BaBPO5 (P3121), electrons; r²SCAN+SOC; Seebeck coefficient at 300 K (doping 1e+18 per cm³): -402 μV/K; Seebeck coefficient at 300 K (doping 1e+19 per cm³): -212 μV/K; Seebeck coefficient at 300 K (doping 1e+20 per cm³): -68 μV/K
Sc2AsP (P4/mmm); DFT (r2SCAN); mean Bader basin volume (Sc): 10.8 Å³; mean Bader basin volume (As): 28.9 Å³; mean Bader basin volume (P): 28.2 Å³
HgMnTc2O8 (P-3m1); r²SCAN+U+rVV10; mean electron effective mass: 4.80 electron masses
RhPd2Pt3 (P4/mmm); DFT (r2SCAN); magnetisation: 0.34 T; spin polarisation at Fermi level: -7 %
ZrCoAs (F-43m); TASK; computed band gap: 1.5 eV
TiFeP(10-10) surface (P-62m), 10.2 Å film; DFT-PBEsol; net magnetic moment: 0.2 μB per atom
PdGeS3 (C2/m), Sb at the Ge position; r²SCAN+rVV10 with HSE06 band edges; transition level above valence band (+1/0): 1.28 eV; transition level below conduction band (+1/0): 0.95 eV; transition level above valence band (0/-1): 1.71 eV; transition level below conduction band (0/-1): 0.51 eV
Y4RuCd (F-43m); DFT (r2SCAN); states at the Fermi level: 0.85 per eV per atom
CaAg3F6 (Cmmm); DFT (r2SCAN) (remark: elastically unstable); elastic constant (C11): 88.7 GPa; elastic constant (C12): 50.7 GPa; elastic constant (C13): 52.0 GPa; elastic constant (C22): 102 GPa; elastic constant (C23): 60.7 GPa; elastic constant (C33): 77.5 GPa
SiP (C2/m); r²SCAN+D3(BJ); computed band gap: 1.2 eV [observed: SiP (Cmc21): band gap = 1.71 eV]
amorphous Si58La24Al18 oxide; hybrid DFT (HSE06) (remark: a learned potential made the glass); computed gap with tail states: 5.777 eV
gadolinium scandate (GdScO3) (P63/mmc), (11-20) surface, top layer GdScO3, then GdScO3, from the bulk band edges; DFT (r2SCAN); surface electron affinity: 1.5 eV